## rhombohedral SnVSe₂ in R3̄m
r2SCAN results
average volume per atom: 23.4 Å3/atom

## triclinic C₆H₆In₂Br₂Se₄ in P1̄, at 1 GPa
HSE06+D3 results
average volume per atom: 17.6 Å3/atom

## tetragonal Zr₂GeSiSe₂ in P4̄m2
r2SCAN results
average volume per atom: 18.9 Å3/atom

## orthorhombic Ca₃PI₃ in Pmm2
r2SCAN results
average volume per atom: 40.1 Å3/atom
measured: Ca3PI3 (I4132): volume 33.35 Å³/atom (diffraction)